formula & symmetry & case & theory & result & expt. \\
\hline
SrAgScSe3 & P21/m & - & r2SCAN & Pugh ratio (K/G) 2.00; P-wave velocity V$_{P}$ 3.94 km/s; S-wave velocity V$_{S}$ 2.16 km/s; average elastic wave velocity v$_{m}$ 2.41 km/s; Θ$_{D}$ 247 K; minimum lattice contribution to the thermal conductivity 0.54 W/m-K & - \\
AuPtSb$_{4}$ & P2$_{1}$/c, No. 14 & - & r2SCAN & imaginary part of the interband dielectric function at 0.5 eV 20; imaginary part of the interband dielectric function at 0.75 eV 17; imaginary part of the interband dielectric function at 1 eV 14; imaginary part of the interband dielectric function at 1.25 eV 29; imaginary part of the interband dielectric function at 1.5 eV 35; imaginary part of the interband dielectric function at 2 eV 33 & - \\
Os$_{4}$Ho$_{3}$Si$_{13}$ & Pm$\bar{3}$n, No. 223 & - & r2SCAN & imaginary part of the interband dielectric function at 3 eV 17; imaginary part of the interband dielectric function at 5 eV 16 & - \\
Tl2Ge2O7 & Fd-3m & - & r2SCAN & G 72 GPa; modulus of elasticity in tension 194 GPa & - \\
In$_{3}$RuLa$_{2}$ & P6$_{3}$/mmc, No. 194 & - & r2SCAN & average interband contribution to Im(ε) in the 800–2500 nm range 35 & - \\
(112) InZnIr surface & Pnma, No. 62 & - & r2SCAN & surface energy 1.21 J/m^2 & - \\
wurtzite boron phosphide & P6$_{3}$mc, No. 186 & - & PBEsol & volume per atom 11.5 Å^3/atom & BP (F-43m): volume 11.77 Å³/atom (diffraction) \\
(010) InTl$_{4}$I$_{5}$ surface & Immm, No. 71 & 6.9 Å film & HSE06 & E$_{vac}$ − E$_{VBM}$ 5.51 eV & - \\